Q: What does r2SCAN give for cubic ScRh$_{2}$Sb (Fm-3m, #225)?
A: The atomic volume is 16.5 Å3/atom.

Q: What does r2SCAN give for hexagonal LiHg$_{3}$ (P6$_{3}$/mmc, #194)?
A: The atomic volume is 21.5 Å3/atom.

Task: estimate the r2SCAN result for Ca4Hg3Zn4F18 (P-1).
Answer: atomic volume 14.3 Å3/atom

Q: What does r2SCAN give for orthorhombic Li$_{2}$MnN$_{3}$ (Cmc2$_{1}$, #36)?
A: The atomic volume is 11.0 Å3/atom.

Task: estimate the r2SCAN result for KAgZnS2 (P3m1).
Answer: atomic volume 22.7 Å3/atom

Q: What does vdW-DF3-opt2 give for trigonal Pb$_{3}$MgTe$_{2}$I$_{4}$ (P-3m1, #164)?
A: The atomic volume is 36.9 Å3/atom.

Q: What does GFN1-xTB (tight binding) give for zinc-blende AlAs (F-43m) (-0.75% biaxial strain in the (110) plane)?
A: The atomic volume is 21.5 Å3/atom.
As measured, unstrained AlAs (F-43m) has a volume of 22.67 Å³/atom (diffraction).

Q: What does PET-OMat-S (machine-learned potential) give for AlB2-type zirconium diboride?
A: The atomic volume is 10.3 Å3/atom.
When ZrB2 (P6/mmm) is measured, the volume is 10.18 Å³/atom (diffraction).

Q: What does PBE give for TmMg3 (P63/mmc)?
A: The atomic volume is 24.6 Å3/atom.

Task: estimate the r2SCAN result for Li5In (P6/mmm).
Answer: atomic volume 18.8 Å3/atom

Q: What does LDA give for Mo6SiGe (Pm-3) (1 + 1 superlattice)?
A: The atomic volume is 14.4 Å3/atom.

Q: What does PBE give for tetragonal KMgAs (P4/nmm, #129)?
A: The atomic volume is 27.4 Å3/atom.

Q: What does GFN1-xTB (tight binding) give for tetragonal platinum monosulfide (-4.5% equibiaxial strain in (001)) (remark: doubtful: it relaxed to a cell whose proportions differ from the given one's by over 8%)?
A: The atomic volume is 17.9 Å3/atom.
Measurements on unstrained PtS (P42/mmc) find a volume of 18.36 Å³/atom (diffraction).

Q: What does r2SCAN+rVV10 give for orthorhombic antiperovskite Sr$_{3}$SiO?
A: The atomic volume is 25.3 Å3/atom.
When it is measured, the volume is 25.54 Å³/atom (diffraction).

Task: estimate the r2SCAN result for rhombohedral NaNCO (R3m, #160) (under 2 GPa pressure).
Answer: atomic volume 13.0 Å3/atom
In experiments on NaNCO (R3m) at ambient pressure, the volume is 13.93 Å³/atom (diffraction).

Q: What does PET-OMAD-S (machine-learned potential) give for CaAl2Si2-type BaCd$_{2}$As$_{2}$ (P-3m1, #164)?
A: The atomic volume is 26.8 Å3/atom.